Computed values

caesium bromide [Pm-3m, cubic], in the unit cell of CsCl by LDA -> G_VRH 19.14 GPa, E_Hill 49.37 GPa, elastic stiffness constant C11 55.69 GPa, elastic stiffness constant C12 30.93 GPa, elastic stiffness constant C44 25.63 GPa; vs measured: CsBr (Pm-3m): C11 = 34.4 GPa (at 4.2 K, on a single crystal), C12 = 10.3 GPa (at 4.2 K, on a single crystal); unstrained CsBr (CsCl type, Pm-3m): shear modulus = 8.9 GPa (single crystal, 286 K, Hill average of single-crystal constants, ultrasonic pulse); unstrained CsBr (cubic, Pm-3m): Young's modulus = 23 GPa (293 K, polycrystal average from single-crystal data)
AuCuIn [F-43m, cubic], in the unit cell of AuAgIn by PET-MAD-S 1.6 (machine-learned potential) -> G_VRH 0.63 GPa, E_Hill 1.87 GPa, elastic stiffness constant C11 52.22 GPa, elastic stiffness constant C12 51.47 GPa, elastic stiffness constant C44 0.88 GPa, Poisson's ratio (Voigt–Reuss–Hill average) 0.494
zinc-blende cadmium(II) sulfide by PBEsol -> G_VRH 17.53 GPa, E_Hill 48.05 GPa, elastic stiffness constant C11 74.87 GPa, elastic stiffness constant C12 55.34 GPa, elastic stiffness constant C44 25.92 GPa; vs measured: CdS (P63mc): Young's modulus = 42 GPa; CdS (hexagonal, P63mc): shear modulus = 15 GPa (polycrystal, 293 K)
2H-indium monoarsenide by GFN1-xTB (tight binding) -> G_VRH 14.94 GPa, E_Hill 40.97 GPa, E − E_ZB -3.10 meV atom⁻¹, Poisson's ratio (Voigt–Reuss–Hill average) 0.371, empirical Vickers hardness estimate 2.256 GPa, polycrystalline longitudinal sound velocity 3.609 km/s; vs measured: InAs (F-43m): shear modulus = 30.5 GPa (isotropic average), Young's modulus = 74 GPa, Poisson's ratio = 0.282 (isotropic average of measured elastic constants), Knoop hardness = 380 kgf/mm² (25 g load, orientation-dependent), longitudinal speed of sound = 4.2 km/s
ordered Ge0.25Si0.75 [P-4m2, tetragonal] by PET-OMAD-S (machine-learned potential) -> G_VRH 47.98 GPa, E_Hill 120.5 GPa, elastic stiffness constant C11 154.5 GPa, elastic stiffness constant C12 33.88 GPa, elastic stiffness constant C13 59.10 GPa, elastic stiffness constant C33 128.1 GPa
SnSi5 [I-4m2, tetragonal] by PET-OMat-S (machine-learned potential) -> G_VRH 46.96 GPa, E_Hill 116.6 GPa, elastic stiffness constant C11 145.6 GPa, elastic stiffness constant C12 29.40 GPa, elastic stiffness constant C13 51.72 GPa, elastic stiffness constant C33 121.1 GPa
caesium iodide [Fm-3m, cubic] by PET-OMAD-S (machine-learned potential) -> G_VRH 3.77 GPa, E_Hill 9.94 GPa, elastic stiffness constant C11 22.33 GPa, elastic stiffness constant C12 2.64 GPa, elastic stiffness constant C44 1.72 GPa, Poisson's ratio (Voigt–Reuss–Hill average) 0.320; vs measured: CsI (CsCl type, Pm-3m): Poisson's ratio = 0.255 (286 K, Hill average from single-crystal constants, ultrasonic pulse); CsI (cubic, Pm-3m): shear modulus = 7.1 GPa (polycrystal, 293 K), Young's modulus = 18 GPa (polycrystal, 293 K)
ordered K0.25Na0.75Br [Pm-3m, cubic] by PBEsol -> G_VRH 10.45 GPa, E_Hill 26.57 GPa, ω_max(Γ) of the simulation cell 184.4 cm^-1, E_mix (ref. NaBr and KBr, both Fm-3m) 32.15 meV atom⁻¹, Poisson's ratio (Voigt–Reuss–Hill average) 0.272, polycrystalline longitudinal sound velocity 3.283 km/s
CuAu-ordered In0.5Ga0.5Sb by LDA (remark: doubtful: the k-mesh, or the interpolation on it, may be too coarse) -> G_VRH 21.26 GPa, E_Hill 56.01 GPa, Poisson's ratio (Voigt–Reuss–Hill average) 0.317, polycrystalline longitudinal sound velocity 3.716 km/s, transverse acoustic velocity v_T in polycrystalline form 1.923 km/s, elastic Debye temperature θ_D 204.2 K
Cu3Au-type PdAu3 by PBEsol -> G_VRH 28.66 GPa, E_Hill 81.71 GPa, ω_max(Γ) of the simulation cell 175.2 cm^-1, ΔE_mix vs. Fm-3m Pd and Fm-3m Au -70.18 meV atom⁻¹, Poisson's ratio (Voigt–Reuss–Hill average) 0.425, polycrystalline longitudinal sound velocity 3.529 km/s
ordered Hg0.5Mg0.5Se0.5Te0.5 [R3m, rhombohedral] by LDA -> G_VRH 14.09 GPa, E_Hill 38.22 GPa, elastic stiffness constant C11 72.35 GPa, elastic stiffness constant C12 37.91 GPa, elastic stiffness constant C13 29.27 GPa
LaSnPb2 [P4/mmm, tetragonal] by PET-OMAD-S (machine-learned potential) -> G_VRH 11.29 GPa, E_Hill 31.40 GPa, ω_max(Γ) of the simulation cell 116.4 cm^-1, E_mix (ref. LaPb3 and LaSn3, both Pm-3m) -0.602 meV atom⁻¹, Poisson's ratio (Voigt–Reuss–Hill average) 0.391, polycrystalline longitudinal sound velocity 2.543 km/s
Al5InP6 [P31m] by PET-OMAD-S (machine-learned potential) -> G_VRH 38.48 GPa, E_Hill 99.32 GPa, elastic stiffness constant C11 133.8 GPa, elastic stiffness constant C12 58.23 GPa, elastic stiffness constant C13 42.77 GPa, elastic stiffness constant C33 156.4 GPa
CoCuAl3 [P3m1, trigonal] by MACE-MPA-0 (machine-learned potential) -> G_VRH 80.12 GPa, E_Hill 200.7 GPa, elastic stiffness constant C11 230.8 GPa, elastic stiffness constant C12 82.48 GPa, elastic stiffness constant C13 75.07 GPa, elastic stiffness constant C33 295.0 GPa
NaCl-type calcium monotelluride, -1% equibiaxial strain in (111) by PBEsol -> G_VRH 26.24 GPa, E_Hill 65.31 GPa, strain energy 1.405 meV atom⁻¹, mean biaxial stress (tension positive) -0.718 GPa, Poisson's ratio (Voigt–Reuss–Hill average) 0.245
lithium fluoride [Fm-3m, cubic] by PET-OMAD-S (machine-learned potential) -> G_VRH 56.24 GPa, E_Hill 138.4 GPa, elastic stiffness constant C11 143.3 GPa, elastic stiffness constant C12 56.73 GPa, elastic stiffness constant C44 67.00 GPa, Poisson's ratio (Voigt–Reuss–Hill average) 0.231; vs measured: shear modulus = 51.5 GPa (treated as isotropic solid), Young's modulus = 116 GPa (cubic, polycrystal, 293 K), C11 = 114.4 GPa (298 K, ultrasonic pulse superposition), C12 = 42 GPa (cubic, single crystal, 298 K), C44 = 63.7 GPa (B1, single crystal, 298 K, adiabatic), Poisson's ratio = 0.225
NaSbTe2 [R-3m, rhombohedral] by PBEsol -> G_VRH 17.44 GPa, E_Hill 44.06 GPa, elastic stiffness constant C11 63.21 GPa, elastic stiffness constant C12 17.89 GPa, elastic stiffness constant C13 20.28 GPa
antifluorite sodium monoxide, external pressure of 5 GPa by PET-OMAD-S (machine-learned potential) -> G_VRH 35.34 GPa, E_Hill 90.34 GPa, elastic stiffness constant C11 128.8 GPa, elastic stiffness constant C12 37.35 GPa, elastic stiffness constant C44 29.71 GPa, Poisson's ratio (Voigt–Reuss–Hill average) 0.278
HfZrTiN3 [I4mm, tetragonal] by PET-OMAD-S (machine-learned potential) -> G_VRH 148.8 GPa, E_Hill 372.4 GPa, elastic stiffness constant C11 450.8 GPa, elastic stiffness constant C12 213.2 GPa, elastic stiffness constant C13 110.8 GPa, elastic stiffness constant C33 477.9 GPa
ordered MgSi0.5Ge0.5O3 [R3, rhombohedral] by rigid-ion Morse (force field) -> G_VRH 88.37 GPa, E_Hill 230.2 GPa, ω_max(Γ) of the simulation cell 892.4 cm^-1, E_mix (ref. MgGeO3 and MgSiO3, both R-3) 7.885 meV atom⁻¹, Poisson's ratio (Voigt–Reuss–Hill average) 0.302, polycrystalline longitudinal sound velocity 8.563 km/s
NaYS2 [R-3m], at 0.5 GPa by PET-OMAD-S (machine-learned potential) -> G_VRH 35.72 GPa, E_Hill 87.46 GPa, elastic stiffness constant C11 108.3 GPa, elastic stiffness constant C12 30.58 GPa, elastic stiffness constant C13 28.32 GPa, elastic stiffness constant C33 87.56 GPa
ordered Ga0.5Al0.5N [P3m1, trigonal] by PBEsol -> G_VRH 112.1 GPa, E_Hill 282.4 GPa, elastic stiffness constant C11 361.7 GPa, elastic stiffness constant C12 133.1 GPa, elastic stiffness constant C13 98.32 GPa
B2AsN [P-4m2, tetragonal] by PBEsol -> G_VRH 175.4 GPa, E_Hill 409.8 GPa, ω_max(Γ) of the simulation cell 942.7 cm^-1, E_mix (ref. BN and BAs, both F-43m) 715.8 meV atom⁻¹, Poisson's ratio (Voigt–Reuss–Hill average) 0.169, polycrystalline longitudinal sound velocity 9.526 km/s
fluorite cadmium difluoride, external pressure of 5 GPa by PET-OMAD-S (machine-learned potential) -> G_VRH 32.47 GPa, E_Hill 90.17 GPa, elastic stiffness constant C11 205.9 GPa, elastic stiffness constant C12 99.55 GPa, elastic stiffness constant C44 23.07 GPa, Poisson's ratio (Voigt–Reuss–Hill average) 0.389; vs measured: CdF2 (Fm-3m) at ambient pressure: C11 = 182.7 GPa; CdF2 (cubic, Fm-3m) at ambient pressure: C12 = 67 GPa, C44 = 21.8 GPa; CdF2 (fluorite, Fm-3m) at ambient pressure: shear modulus = 33.01 GPa (295 K, Hill average of single-crystal constants, ultrasonic pulse), Poisson's ratio = 0.358 (295 K, Hill average of single-crystal constants, ultrasonic pulse)